Calculated properties

Compound  Symmetry  Case  Functional  Remark  Result  experiment
In₂GaAlP₄  I-42m  -  r2SCAN  -  electronic permittivity by r2SCAN 8.94  -
AgZr₂Se₄  P2/m  -  r²SCAN+rVV10  -  net moment 0.00 μB/atom  -
MgGeS₃  R-3  -  PBEsol  -  hole mass (harmonic mean over directions) 0.657 m_e; shear modulus (Hill average) 33.69 GPa; Young's modulus (Hill average) 88.25 GPa; elastic constant C11 136.1 GPa; elastic constant C12 64.18 GPa  -
ordered Zr₀.₇₅Ti₀.₂₅N  R-3m  -  r2SCAN  -  energy of formation -1.90 eV/atom  -
Ta₃WC₂  P3m1  -  r2SCAN  -  net moment 0.00 μB/atom  -
strontium nitride iodide (Sr₂NI)  R-3m  -  PET-OMat-S+D3(BJ) (machine-learned potential)  -  mean lattice thermal conductivity at 300 K 3.302 W/(m K); lattice thermal conductivity across the c axis at 300 K 3.719 W/(m K); lattice thermal conductivity along the c axis at 300 K 2.468 W/(m K); mean lattice thermal conductivity at 300 K with a single isotope of each element 3.307 W/(m K)  -
ordered Ta₀.₅Nb₀.₅B  P-6m2  -  PET-MAD-S 1.6 (machine-learned potential)  -  lowest optical phonon at the zone centre (negative if imaginary) 184.2 cm⁻¹  -
phosphorus (P)  -  Ge_P center in a sheet, 1 of 32 replaced  r2SCAN  -  net spin moment of the cell 1 μB; largest spin moment on one atom 0.232 μB  -
In2TiO5  Pnma  -  r2SCAN  -  net moment 0.00 μB/atom  -
PtHg₂  P4/mmm  -  LDA  without LO-TO splitting  top optical phonon 174 cm-1  -
low quartz (silica)  -  -0.5% isotropic strain within the (0001) plane  PBEsol  -  volume 12.8 Å³/atom  unstrained SiO2 (P3221): volume = 12.56 Å³/atom (diffraction)
γ-copper(I) bromide  F-43m  -  PBE  -  volume 23.7 Å³/atom  volume = 23.03 Å³/atom (diffraction)